Computed values

Experimentally, Nb2Mg4O9 (P-3c1) has a formation enthalpy of -4424 kJ/mol, or -3.057 eV/atom (powder, DSC heat of reaction of MgO with Nb2O5). With PBE+D3, we obtain for corundum-type Nb<sub>2</sub>Mg<sub>4</sub>O<sub>9</sub> a formation energy of -2.8 eV per atom.

Calculations on IrCoMg<sub>2</sub>P<sub>2</sub> [Ibam] with r2SCAN yield a formation energy of -0.6 eV per atom.

With r2SCAN+rVV10, we obtain for SrCa2Cu2 [Cmc21] a formation energy of 0.0 eV per atom.

With r2SCAN+rVV10, we obtain for PuPaCs<sub>2</sub>S<sub>4</sub> [P2/m] a formation energy of -1.8 eV per atom.